When HfB₁₂ in #225 is calculated with r²SCAN, the cell volume per atom is 7.7 Å^3/atom.
When CrB2 in P63/mmc is calculated with r²SCAN (remark: the magnetic order is undecided), the highest magnetic moment on any atom is 0.27 μ_B, the saturation magnetization is 0.00 T, the spin polarization ratio at the Fermi energy (absolute value) is 0.00 % and the FM stabilisation energy against the most favourable competing order is -2.8 meV per magnetic atom. In the lab, CrB2 (P6/mmm) shows an ordered moment of 0.5 μB (for Cr, in a cycloidal order, by neutron scattering, on a very thin sample).
When a random alloy of Mo0.361W0.639Se2 in P63/mmc is calculated with HSE, the calculated energy gap including spin-orbit interaction is 1.41 eV, the calculated minimum vertical gap between the valence and conduction bands is 1.87 eV and the calculated band gap bowing parameter is 0.04 eV.
We ran GGA-PBEsol on Ti3Ni4Ge4 in Immm (-0.5% biaxial strain in the (001) plane) and found that its density of states within about 0.4 eV of the Fermi energy is 0.599 states/eV per atom, its strain energy per atom is 1.002 meV atom⁻¹ and its average in-plane stress (σ_xx + σ_yy)/2 (tensile > 0) is -1.701 GPa.
We ran r²SCAN on Ti₂TaB in #63 and found that its imaginary dielectric function ε_2 (interband only) at 3 eV is 17 and its imaginary dielectric function ε_2 (interband only) at 5 eV is 11.
We ran r²SCAN on Mn₂RuAg in #123 and found that its cell volume per atom is 14.9 Å^3/atom.
When CaCdMo₂O₈ in #82 is calculated with SevenNet-l3i5 (machine-learned potential), the elastic constant C44 is 16.68 GPa, the VRH Poisson's ratio is 0.371, the aggregate compressional wave velocity V_P is 4.743 km/s, the v_t (polycrystal) is 2.146 km/s and the elastic Debye temperature θ_D is 303.7 K.
We ran PBE0 on ZnHgSn₂P₃Sb in #1 and found that its cell volume per atom is 26.0 Å^3/atom.